1. intermetallic Ta2Pd (P4/nmm, tetragonal): r2SCAN Ta–Pd nearest-neighbor distance 2.71 Å, closest Ta–Ta contact distance 2.82 Å
2. Bi10O12(SeO4)3 (C2, monoclinic), H in an interstitial position, equilibrated with the crystal's decomposition phases: r²SCAN with HSE06 band edges energy of formation for net charge +1 with the electron chemical potential at the VBM -1.27 eV, energy of formation for net charge -1 with the electron chemical potential at the VBM 2.40 eV
3. zinc-blende ZnSe (F-43m): WC atomic volume 22.3 Å³/atom; vs expt.: volume = 22.76 Å³/atom (diffraction)
4. iron palladium antimonide FePd6Sb (P4/mmm, tetragonal): r2SCAN plasma energy ħω_p 2.47 eV, vF,rms 3.23 ×10⁵ m/s, ρ0 × λ 28.8 ×10⁻¹⁶ Ω m², minimum plasma energy ħω_p 2.21 eV, Drude plasma energy (maximum over directions) 2.59 eV, ρ × λ (best axis) 25.5 ×10⁻¹⁶ Ω m²